Calculated properties

r2SCAN+rVV10 predicts that Si₂(CN₂)N₂ in No. 9 has a computed Eg of 5.09 eV. HSE predicts that PtCuGaIn in No. 216 has a computed Eg of 0.00 eV. GGA-PBEsol predicts that the Zr₄VCN₄ (110) surface in No. 107 (4.5 Å thin film) has a computed Eg of 0.00 eV. When unstrained ScVO4 (I41/amd) is measured, the optical gap is 3.49 eV (77 K, lowest band of the luminescence excitation spectrum). HSE predicts that scheelite-type ScVO₄ in No. 88 (-2% biaxial strain parallel to (110)) has a computed Eg of 3.67 eV. HSE predicts that FeAs₂O₆ in No. 162 has a computed Eg of 2.40 eV. HSE gives HfCl₄ in No. 13 a computed Eg of 5.19 eV. HSE gives Y₂Sc₄Te₉ in No. 165 a computed Eg of 1.30 eV. r2SCAN+U gives MgMnAs2O7 in P21/c a computed Eg of 2.58 eV. GGA-PBEsol predicts that InSbSTe₂ in No. 44 (cell parameters taken from BiSbSTe₂) has a computed Eg of 0.00 eV. HSE predicts that BaSbH in No. 1 has a computed Eg of 0.97 eV. HSE gives CaB₂TeO₆ in No. 148 a computed Eg of 4.16 eV. r2SCAN+rVV10 predicts that NaTlCuBr3 in P21/m has a computed Eg of 2.26 eV. HSE predicts that AgCuSc₂Se₄ in No. 82 (at 4 GPa) has a computed Eg of 2.26 eV. HSE predicts that GeOSe in C2 has a computed Eg of 2.62 eV. HSE gives Mg2LiY in P4/mmm (4 + 4 superlattice) a computed Eg of 0.00 eV. HSE predicts that ZrNi2Cu3 in Cmmm has a computed Eg of 0.00 eV. r²SCAN gives TiTaAl₆ in No. 123 a computed Eg of 0.00 eV. G0W0 with spin-orbit coupling gives Ag2Al2Te3Se in C2 a computed Eg of 2.17 eV. r2SCAN+rVV10 predicts that CsRb2BiCl6 in P21/c has a computed Eg of 4.51 eV. HISS gives Sc₃PtO in No. 221 a computed Eg of 0.00 eV. B1WC predicts that Rb4KNaSb2 in P-6m2 has a computed Eg of 0.83 eV. HSE predicts that Ag(O2)F2 in C2/m has a computed Eg of 2.35 eV. vdW-DF-cx predicts that AuSeO₃ in No. 2 has a computed Eg of 0.45 eV. HSE gives BaAl₄Te₇ in No. 31 a computed Eg of 2.20 eV. HSE06+D3 gives PdSe₂Br₆ in No. 2 a computed Eg of 2.45 eV. HISS gives Ta₃Nb₇ in No. 12 a computed Eg of 0.00 eV. HSE gives BaAgPS₄ in No. 82 a computed Eg of 3.35 eV. In experiments on unstrained ZrN (NaCl type, Fm-3m), the band gap is 0 eV (a metal, no gap). rSCAN predicts that rock-salt ZrN in No. 225 (+2.25% shear deformation between [001] and [110]) has a computed Eg of 0.00 eV. HSE gives NiTi₄S₈ in No. 12 a computed Eg of 0.00 eV. WC gives CrIr₃ in No. 221 a computed Eg of 0.00 eV. HSE gives ZrNiIrAl in F-43m a computed Eg of 1.10 eV. HSE gives K₂ZnTiSe₄ in No. 82 a computed Eg of 2.29 eV.